DFT results

When MoLi2Ag2O4 in C2/m is calculated with CHGNet 0.3.0 (machine-learned potential) (remark: doubtful: it relaxed to a cell whose proportions differ from the given one's by over 8%), the average volume per atom is 14 Å^3/atom.
We ran r2SCAN+D3(BJ) on SnIBr2 in C2/m and found that its average volume per atom is 43 Å^3/atom.
When C34H24Te2 in C2/c is calculated with LDA, the average volume per atom is 10 Å^3/atom.
We ran r2SCAN on RhAl5Te3O18 in Cmm2 and found that its average volume per atom is 10 Å^3/atom.
When Ba2SrU3N8 in R3m is calculated with r2SCAN, the average volume per atom is 19 Å^3/atom.
When Sc2CaSiSe6 in P-1 is calculated with r2SCAN+rVV10, the average volume per atom is 26 Å^3/atom.
When In3Te4 in R-3m is calculated with optB86b-vdW, the average volume per atom is 31 Å^3/atom.
When MgK2H3F in Immm (at 3 GPa) is calculated with r2SCAN, the average volume per atom is 14 Å^3/atom.
When In3Al2P3Sb2 in Imm2 (+1% uniaxial strain along [100]) is calculated with PBEsol, the average volume per atom is 27 Å^3/atom.
When paraguanajuatite (Bi2Se3) is calculated with r2SCAN+D4, the average volume per atom is 29 Å^3/atom. Measurements on it find a volume of 28.38 Å³/atom (diffraction).
We ran r2SCAN on Zn3SrGe2 in C2/m and found that its average volume per atom is 20 Å^3/atom.
We ran OFR2 on Zr2S in P63/mmc and found that its average volume per atom is 20 Å^3/atom.
We ran rev-vdW-DF2 on MgCuO2 in I4mm and found that its average volume per atom is 13 Å^3/atom.
When TaMgSbO6 in P-421m is calculated with r2SCAN+rVV10, the average volume per atom is 11 Å^3/atom.
When Sn2FeNi9 in Immm is calculated with PBEsol, the average volume per atom is 12 Å^3/atom.
We ran r2SCAN on Ni4Ca2Ge3 in Cmce and found that its average volume per atom is 15 Å^3/atom.
When PtS in P42/mmc (-1.5% uniaxial strain along [100]) is calculated with rev-vdW-DF2, the average volume per atom is 19 Å^3/atom. When unstrained PtS (P42/mmc) is measured, the volume is 18.36 Å³/atom (diffraction).
We ran HSE06 on CdCoRhSc in Imm2 (remark: doubtful) and found that its average volume per atom is 17 Å^3/atom.
When Cs2TeI4 in I4/mmm is calculated with PBEsol, the average volume per atom is 51 Å^3/atom.
We ran PBEsol on wurtzite-derived β-GaCuO2 (-1.6% biaxial strain in the (010) plane) and found that its average volume per atom is 12 Å^3/atom. As measured, unstrained GaCuO2 (Pna21) has a volume of 11.90 Å³/atom (293 K, diffraction).
We ran SevenNet-0 (machine-learned potential) on InLaMgSr in P4mm and found that its average volume per atom is 33 Å^3/atom.
When D024 Pd3Ti in P63/mmc is calculated with PBE0, the average volume per atom is 15 Å^3/atom. In experiments on Pd3Ti (Pm-3m), the volume is 13.94 Å³/atom (diffraction).
When AuTlI2 in C2/m is calculated with TPSS, the average volume per atom is 44 Å^3/atom.
We ran r2SCAN on Mg4Cu11O15 in Pm and found that its average volume per atom is 10 Å^3/atom.